First-principles data

Au1 Mg3 Rh2 (space group P4/mmm, tetragonal) by r²SCAN → volume 15.5 Å3/atom
AgAlGeSe4 (space group I-4) by r2SCAN+rVV10 → volume 24.8 Å3/atom
Si4 Ta1 Ti3 (space group Pmm2, orthorhombic) by r²SCAN → volume 15.0 Å3/atom
ordered ZnTe₀.₂Se₀.₈ (space group I4̄, tetragonal) by r²SCAN → volume 23.8 Å3/atom
Ag2 La2 Si1 Zn1 (space group P3m1, trigonal) by BEEF-vdW → volume 24.7 Å3/atom
ordered K₀.₂₅Li₀.₇₅CuF₃ (space group C2/m, monoclinic) by r2SCAN+U → volume 11.0 Å3/atom
thortveitite-type In2Ge2O7 (space group C2/m), +1% biaxial strain in the (001) plane by vdW-DF → volume 14.3 Å3/atom; vs experiment: unstrained In2Ge2O7 (C2/m): volume 12.73 Å³/atom (300 K, diffraction)
Ba1 Zn1 (space group R3̄m, rhombohedral) by r2SCAN+rVV10 → volume 38.9 Å3/atom
Al3 C6 Ti4 (space group P6₃/mmc, hexagonal) by r2SCANh → volume 10.5 Å3/atom
hexagonal Y2O2S (space group P-3m1) by r²SCAN → volume 16.4 Å3/atom
Al1 O4 Sc1 Zn1 (space group R3m, rhombohedral), +2.4% uniaxial strain parallel to [0001] by rigid-ion Morse (force field) → volume 10.7 Å3/atom
Mo1 S4 Se2 V2 (space group P3m1, trigonal) by r2SCAN+rVV10 → volume 19.3 Å3/atom
Ge1 In1 Pt5 (space group P4/mmm, tetragonal), ε_biax = -1.5% in the (001) plane by MACE-MPA-0 (machine-learned potential) → volume 16.5 Å3/atom
Ag8 In1 (space group I4/mmm, tetragonal) by GGA-PBEsol → volume 17.1 Å3/atom
Al5 O12 Sc3 (space group Ia3̄d, cubic) by r²SCAN → volume 9.9 Å3/atom
Cl1 In1 S1 (space group P2₁/m, monoclinic) by r2SCAN+D3(BJ) → volume 26.1 Å3/atom
Hg1 S1 (space group Pmn2₁, orthorhombic) by r2SCAN+rVV10 → volume 23.7 Å3/atom; vs experiment: Hg1 S1 (F-43m): volume 25.05 Å³/atom (diffraction)
Al3 Cd1 Sb3 Te1 (space group Pmm2, orthorhombic) by r²SCAN → volume 30.7 Å3/atom
Al4 Pt2 Ti1 (space group R3̄m, rhombohedral), ε_biax = -0.75% in the (112̄0) plane by r²SCAN → volume 15.6 Å3/atom
Ag1 Au2 Ga1 Te4 (space group I4̄2m, tetragonal) by r2SCAN+rVV10 → volume 29.7 Å3/atom
MgScRu (space group P-62m) by MACE-MPA-0 (machine-learned potential) → volume 17.9 Å3/atom
B1 Ir2 (space group Fdd2, orthorhombic) by r²SCAN → volume 12.2 Å3/atom
ordered Al₀.₅Ga₁.₅S₂Te (space group Cm, monoclinic) by PET-OMAD-S (machine-learned potential) → volume 25.1 Å3/atom
Ir1 Mo1 (space group P4/mmm, tetragonal) by r2SCAN-L → volume 15.0 Å3/atom; vs experiment: Ir1 Mo1 (Pmma): volume 14.64 Å³/atom (diffraction)